crystal & symmetry & system & method & result \\
\hline
Y12Co6Pd & Im-3 & - & DFT-r2SCAN & DOS at EF 0.80 per eV per atom \\
C20H20Br2CuN4O4 & P-1, No. 2 & - & r2SCAN+rVV10 & electric field gradient Vzz at Cu -5.52 ×10²¹ V/m²; electric field gradient asymmetry η at the copper nucleus 0.22; magnitude of e²qQ/h at the Cu site 29.3 MHz; frequency of the uppermost Cu NQR line 14.8 MHz; electric field gradient Vzz at Br 25.7 ×10²¹ V/m²; electric field gradient asymmetry η at the bromine nucleus 0.31 \\
ordered Mg0.75Zn1.25HfO4 & P2, No. 3 & ion: Mn2+ & a hybrid's calculation of manganese's light (HSE06 ΔSCF on r2SCAN+U's structure, scaled to measurement) & Mn²⁺ photoluminescence (PL) energy 2.45 eV \\
Ge3Ir4La2Rh & P-4m2, No. 115 & - & DFT-r2SCAN & reflection dip wavelength λ_dip 430 nm; R at the reflectance dip 43 % \\